Computed values

Compound; Symmetry; System; Functional; Remark; Result; expt.
TiVRu2Si4; P4/mmm; -; GGA-PBEsol; -; lowest q = 0 optical phonon frequency ν_opt (minus sign if imaginary) 65.17 1/cm; -
K2HgS2; Pbcm; -; r²SCAN+rVV10; -; ΔHf -1.01 eV per atom; -
MnTa4S8; P63/mmc; -; r²SCAN; -; "elastic modulus c11 215 GPa; elastic modulus c12 59.2 GPa; elastic modulus c13 21.4 GPa; elastic modulus c33 86.3 GPa; elastic modulus c44 33.0 GPa"; -
Hf2GaC; R3m; -; WC; -; "density of states within about 0.2 eV of the Fermi energy 0.275 states/eV per atom; ⟨vF⟩ 5.865 10⁵ m/s"; -
KAg2AsBr6; R3; -; r²SCAN+rVV10; -; splitting of the top two valence bands 0.00 eV; -
Fm-3m ZrB12(100) on Fd-3m YNi2(100); -; -; r²SCAN+rVV10; -; "work of separation W_sep 5.04 J m⁻²; shortest nearest-neighbour distance across the interface 2.00 Å; work function difference (ZrB12 minus YNi2) 0.782 eV"; -
K4Cu3Cl10; I4/mmm; -; r²SCAN; -; ΔHf -1.45 eV per atom; -
Ca2PtGaO6; P21/c; -; r²SCAN; -; net magnetic moment μ 0.00 Bohr magnetons per atom; -
cubic PdGa(111)/monoclinic Y2SiO5(10-1) stack; -; -; r²SCAN+rVV10; -; "shortest nearest-neighbour distance across the interface 1.93 Å; interfacial dipole 1.02 eV"; -
cubic Y2O3; Ia-3; Zr_Y–V_Y complex; HSE; -; net spin magnetic moment ms at defect charge -2 0 μB; -
SrAgBi; I41md; -; WC; -; average volume per atom 30.4 Å³ per atom; SrAgBi (P63/mmc): volume 29.10 Å³/atom (diffraction)
rhombohedral In2O3; -; -; DD-r²SCANH with spin-orbit coupling; -; smallest vertical gap relative to the band gap Eg, both from DD-r2SCANH 0.00 eV; -
Rb3Mn2Br7; I4/mmm; -; r²SCAN+U+rVV10; -; "Mn–Br nearest-neighbor distance 2.63 Å; Rb–Br nearest-neighbor distance 3.38 Å"; -
(10-10)-oriented GaAl2As3 surface; P63mc; 3.5 Å thick film; r²SCAN; -; calculated smallest valence-to-conduction band gap at the same k-point 2.535 eV; -
TaGaO2; R-3m; -; MACE-MPA-0 (machine-learned potential); -; compression modulus 77 GPa; -
Fe2Cr3O8; R3m; -; GGA-PBEsol; -; average volume per atom 10.4 Å³ per atom; -
TiZr2V; F-43m; using the TiNb2V cell parameters; HSE; -; "density of states within about 0.2 eV of the Fermi energy 1.302 states/eV per atom; ⟨vF⟩ 3.777 10⁵ m/s"; -
tetragonal Cu2CdGeSe4(001) deposited on trigonal Te(10-10); -; -; r²SCAN+rVV10 with HSE06 band edges; -; "barrier height for holes going from Cu2CdGeSe4 to Te -0.265 eV; barrier height for electrons going from Te to Cu2CdGeSe4 0.151 eV"; -
KBiHgS3; P21/m; -; r²SCAN+rVV10 shifted to the HSE06 gap; -; "long-wavelength refractive index 2.56; ε∞ 6.57; n(589 nm) 2.83; Δn(λ → ∞) 0.281; 589 nm birefringence 0.424; E_onset (direct absorption, α = 1/μm) 2.50 eV"; -
(001)-oriented orthorhombic W2C surface; -; terminated by a half layer of C, with W beneath; r²SCAN; -; γ_surf 3.34 J m⁻²; -
V6GaSi; Amm2; -; r²SCAN; -; "logarithmic volume derivative of the magnetic moment 8.44; K 173 GPa"; -
Ti4NiCu3; Pmm2; -; PET-OMat-S (machine-learned potential); -; "G_VRH 61.13 GPa; E_VRH 158.9 GPa; Poisson's ratio (Voigt–Reuss–Hill average) 0.299; longitudinal sound velocity vl (polycrystalline) 5.740 km/s; transverse sound velocity vt of the polycrystalline aggregate 3.072 km/s; elastic Debye temperature θD 422.6 K"; -
melt-quenched amorphous Hf33.33O66.67; -; Sn_Hf, mean of the individual site values; HSE; "this method missed its lab check; a learned potential made the glass"; "-1 → 0 charge transition level above the valence band top, atoms fixed in the relaxed structure of charge state -1 2.46 eV; energy separation from the vertical -1 → 0 level up to the conduction band edge 3.16 eV; -1 → -2 charge transition level above the valence band top, atoms fixed in the relaxed structure of charge state -1 4.74 eV; energy separation from the vertical -1 → -2 level up to the conduction band edge 0.88 eV; -2 → -1 charge transition level above the valence band top, atoms fixed in the relaxed structure of charge state -2 1.53 eV; energy separation from the vertical -2 → -1 level up to the conduction band edge 4.09 eV"; -
In3Al2AsSb4; C2; Si_Sb (site 3 of 4), 1 out of 12; r²SCAN+SOC; doubtful: it includes the strain energy of another functional's geometry; energy of substitution 1.31 eV; -
Cs5TlF6; C2/m; -; r²SCAN; -; "hole mass 4° off [10−1] 3.7 m_0; mh* along b 27 m_0; hole mass 4° off [101] 27 m_0"; -
melt-quenched amorphous 75ZnO·25SnO2; -; -; r²SCAN+rVV10; a learned potential made the glass; "mean Born effective charge (BEC) on oxygen atoms -2.07 e; mean Born effective charge (BEC) on tin atoms 3.90 e; mean Born effective charge (BEC) on zinc atoms 2.12 e"; -
Mg2In6Ga; C2/m; -; r²SCAN; -; "reflectivity at 450 nm 88 %; reflectivity at 550 nm 86 %; reflectivity at 633 nm 86 %; reflectivity at 650 nm 86 %"; -
(0001)-oriented Rb3LuNb2O8 surface; P-3m1; -; r²SCAN; -; γ_surf 0.39 J m⁻²; -
Ca2CdOsO6; R3; -; HSE; -; calculated direct gap Eg^dir 1.03 eV; -
Sr4BiSbO; I4mm; -; r²SCAN+rVV10; -; "electron effective mass in the ab plane 0.20 m_0; conduction-band effective mass along c 0.92 m_0"; -
Ti2NbCu6; P6/mmm; -; r²SCAN; -; ΔHf -0.08 eV per atom; -
Ba2ZnGeO; P21/m; at 300 K; r²SCAN+rVV10; -; "κph ∥ a 1.4 W/m-K; phonon thermal conductivity along b 1.8 W/m-K; lattice thermal conductivity along [001] 1.2 W/m-K"; -